Simulation summary

Within SCAN, cubic ZrRuAl₂ [F4̄3m] is found to have a directionally averaged hole effective mass (harmonic mean) of 0.412 m₀.
tetragonal TiRuZnSn [I4̄m2] was studied in LAK, where its calculated energy band gap equals 0.16 eV.
Within r2SCAN, cubic Ni₂Zn₃Si [Fd3̄m] is found to have an ω_max of 456 1/cm, an average phonon frequency ⟨ω⟩ of 189 1/cm, a first-moment Debye temperature of 362 K, a largest gap in the phonon spectrum of 110 1/cm, a zero-point vibrational energy (ZPVE) of 35.1 meV atom⁻¹ and an isochoric specific heat capacity (298 K) of 0.404 kJ/(kg K).
Within MACE-MPA-0 (machine-learned potential), Ta2Ni [P4/nmm] is found to have a wavenumber of the lowest-lying optical phonon at the Brillouin zone centre (negative if imaginary) of 77.44 1/cm.
triclinic HgC₃NH₄Br₂ [P1̄] was studied in HSE06, where its calculated energy band gap equals 3.70 eV.
Within r2SCAN, RbGa3(SeO3)2F6 [P63mc] is found to have a volume per atom of 14.6 Å3/atom. In the lab, it shows a volume of 14.49 Å³/atom (293 K, diffraction).
Within r2SCAN, DyFe4Si2 [Pnnm] is found to have a DOS at EF of 0.42 per eV per atom.
Within MACE-MPA-0+D3(BJ) (machine-learned potential), a 2D sheet of trigonal GaAlSeS [P3̄m1] (1 layer) is found to have a cleavage energy Ecl of 0.29 J/m2.
Within r2SCAN, monoclinic Ca₅PuS₆ [C2/m] is found to have a magnetic moment at the Pu site of 5.11 μ_B.
Within Boltzmann equation in r²SCAN, with Hf's mass set to 91.2, tetragonal HfSiO₄ [I4₁/amd] (temperature: 300, grain: 20, mass of: Hf, mass: 91.2) is found to have a share of κ_lat due to interband phonon tunnelling at 300 K (r2SCAN, Boltzmann equation, mass substitution on one element) of 1.68 %, a relative weight of four-phonon processes in the scattering of heat-conducting phonons at 300 K after changing the mass of one atomic species (r2SCAN Boltzmann transport) of 3.9 %, a Λ50 at 300 K (phonon BTE, r2SCAN, mass of one element changed) of 59.4 nm, an a-axis lattice thermal conductivity κ_lat at 300 K with mass substitution on one element (r2SCAN, phonon BTE) of 21.82 W/m-K, a b-axis lattice thermal conductivity at 300 K (BTE, r2SCAN) with the atomic mass of one element changed of 21.82 W/m-K and a κL along c at 300 K (r2SCAN BTE, mass of one atomic species changed) of 25.28 W/m-K.
face-centered cubic Pt(100) on a tetragonal HfH₂(101) substrate was studied in r²SCAN+rVV10, where its interface separation energy equals 4.86 J/m2, its shortest interatomic distance across the interface equals 2.61 Å and its interfacial contact potential equals 2.10 eV.
Within r²SCAN + spin-orbit coupling, tetragonal Y₂Zr₈O₁₉ [P4̄m2] is found to have a magnitude of the valence-band spin splitting of 0.00 meV and a spin splitting of the conduction band of 0.00 meV.